Q: What does r²SCAN give for ReAl12 in Im-3?
A: The stiffness matrix element C11 is 211 GPa, the stiffness matrix element C12 is 52.7 GPa and the stiffness matrix element C44 is 90.6 GPa.

Q: What does r²SCAN give for GeNb2O6 in R3?
A: The in-plane (ab) hole effective mass is 12 m0 and the mh* along c is 5.6 m0.

Q: What does r²SCAN give for CuAl in P213?
A: The mean atomic volume is 13 A^3/atom.
In the lab, CuAl (C2/m) shows a volume of 14.03 Å³/atom (diffraction).

Q: What does r2SCAN+rVV10 give for K2Ce2Se5 in Cmce?
A: The net spin moment is 0.0 Bohr magnetons per atom.